{"formula": "berndtite (tin disulfide)", "sg": "P-3m1, #164", "case": "-0.8% biaxial strain in the (0001) plane", "xc": "GW (G0W0@PBE)", "calculated smallest direct gap [eV]": 2.627, "experiment": "unstrained SnS2 (P-3m1): smallest direct gap = 2.88 eV (optical measurement)"}
{"formula": "cubic WSI", "sg": "F-43m, #216", "xc": "DFT-HSE06", "calculated band gap [eV]": 1.9}
{"formula": "CoPtSi2", "case": "(010) film, about 12 Å thick (on the ordered crystal's own axes)", "xc": "DFT-r2SCAN", "work function [eV]": 4.7}
{"formula": "trigonal KSr2NCl2", "sg": "P-3m1, #164", "xc": "DFT-r2SCAN", "volume [Å³ per atom]": 25}
{"formula": "calcite-type aluminum orthoborate", "sg": "R-3c, #167", "xc": "DFT-r2SCAN", "density [g/cm³]": 3.61, "energy above competing phases [meV/atom]": 2, "cohesive energy [eV/atom]": 6.60}
{"formula": "orthorhombic HgCr2Se3S", "sg": "Imm2, #44", "xc": "DFT-r2SCAN", "largest atomic moment [μB]": 2.88, "magnetisation [T]": 0.46}
{"formula": "monoclinic tantalum pentoxide", "sg": "C2/m, #12", "xc": "DFT-r2SCAN", "magnetic moment [μB per atom]": 0.0}
{"formula": "monoclinic ZrSnS4", "sg": "P2/m, #10", "case": "2D slab, 2 layers", "xc": "MACE-MPA-0+D3(BJ) (machine-learned potential)", "cleavage energy [J/m²]": 0.4}